First-principles data

- monoclinic LiTa3O8 (C2/c), (010) facet: r2SCAN surface energy 1.21 J/m2
- glassy Ta–Zr–Si–Ba–O (19 at.% Ta, 8.3 at.% Zr, 1.8 at.% Si, 1.5 at.% Ba and 69.3 at.% O): r²SCAN+rVV10 (remark: a learned potential made the glass) density d 6.66 g/cm3
- Zr3TiBi2As2 (P3m1): PBEsol frequency of the lowest Γ-point optical mode (negative values denote imaginary frequencies) 71.38 cm-1
- LaGaB2O6 (R-3): HSE06 electron effective mass m* 1.69 m_0
- tetragonal BaAuTeF (P4/nmm): HSE06 + spin-orbit coupling intrinsic Seebeck coefficient at 900 K -191 μV K⁻¹
- monoclinic Ta2SnO6 (C2/m): r2SCAN directionally averaged hole effective mass (harmonic mean) 1.642 m_0
- La2Cu2O5 (C2/m): r2SCAN atomic volume 14.0 A^3/atom; vs expt.: La2Cu2O5 (Pbam): volume 12.44 Å³/atom (10 K, diffraction)
- K3Tl(SO4)2 (P-3m1): r2SCAN energy separation between the two highest valence bands 0.22 eV
- tetragonal Hf3TaNi12 (P4/mmm): r2SCAN unscreened plasma frequency 2.08 eV, v_F,rms 1.63 ×10⁵ m/s, ρλ 24.7 ×10⁻¹⁶ Ω m², smallest principal plasma frequency 1.53 eV, max. plasma freq. 2.30 eV, resistivity × MFP along the best axis 19.9 ×10⁻¹⁶ Ω m²
- FrTcF8 (P4/nmm): r2SCAN avg. Bader charge (Fr) 1.00 e, avg. Bader charge (Tc) 3.12 e, avg. Bader charge (F) -0.51 e
- rhombohedral CrB3 (R-3m): r2SCAN compression modulus 197 GPa
- triclinic ScTi9N9 (P-1): r2SCAN avg. Bader charge (Sc) 1.73 e, avg. Bader charge (Ti) 1.67 e, avg. Bader charge (N) -1.86 e
- cubic Tl2MnCl6 (Fm-3m): r²SCAN+U+rVV10 shifted to the HSE06 gap absorption coefficient at 589 nm from direct transitions 0.92 per μm, limiting efficiency of a 0.5-micrometre-thick solar cell based on the direct absorption spectrum 15.5 %
- Mo3S3I (R-3): r2SCAN DOS(E_F) (with SOC) 0.61 per eV per atom
- orthorhombic Ca5As4 (Cmce): HSE06 + spin-orbit coupling a-axis electrical conductivity per relaxation time σ/τ of the undoped material at 600 K 0.00094 ×10¹⁸ per Ω m s, a-axis electrical conductivity per relaxation time σ/τ of the undoped material at 900 K 0.016 ×10¹⁸ per Ω m s, undoped conductivity σ along lattice vector b divided by scattering time τ at 600 K 0.0074 ×10¹⁸ per Ω m s, undoped conductivity σ along lattice vector b divided by scattering time τ at 900 K 0.16 ×10¹⁸ per Ω m s, undoped electrical conductivity over relaxation time along the c axis at 600 K 0.0096 ×10¹⁸ per Ω m s, undoped electrical conductivity over relaxation time along the c axis at 900 K 0.21 ×10¹⁸ per Ω m s
- triclinic C7H13Cl2Mo2NO6 (P-1): HSE06 calculated band gap 3.33 eV